First-principles data

PBEsol gives Mn₂Fe₃Al₃ (Immm, No. 71) a bulk modulus K of 219 GPa.

PBEsol predicts that MgHgZn₃Se₅ (R3m, No. 160) has a bulk modulus K of 57 GPa.

r2SCAN+rVV10 predicts that BiInS₂ (P2₁/m, No. 11) has a bulk modulus K of 37 GPa.

r2SCAN gives MgIn₂IrO₆ (R3, No. 146) a bulk modulus K of 166 GPa.

r2SCAN+U predicts that AlTiW2O8 (P-1) has a bulk modulus K of 232 GPa.

r2SCAN0 gives orthorhombic LaGaO₃ (Pnma, No. 62) a bulk modulus K of 194 GPa. Experimentally, it has a bulk modulus of 172 GPa (isothermal equation of state from diffraction to 2.2 GPa).

r2SCAN+D4 predicts that WTeSe (P-3m1, No. 164) has a bulk modulus K of 43 GPa.

SCAN predicts that Ti3SiC2 (P63/mmc) has a bulk modulus K of 197 GPa. In experiments on Ti3SiC2 (P63/mmc), the bulk modulus is 206 GPa (diamond-anvil cell XRD).

r2SCAN predicts that Ba₂Ga₂Al (C2/m, No. 12) has a bulk modulus K of 31 GPa.

r2SCAN predicts that CaAsP (Cc, No. 9) has a bulk modulus K of 45 GPa.

PET-OMat-S (machine-learned potential) predicts that Al₄PN₃ (Pm-3m, No. 221) has a bulk modulus K of 173 GPa.

r2SCAN gives Ag₂FeSiS₄ (Pc, No. 7) a bulk modulus K of 66 GPa.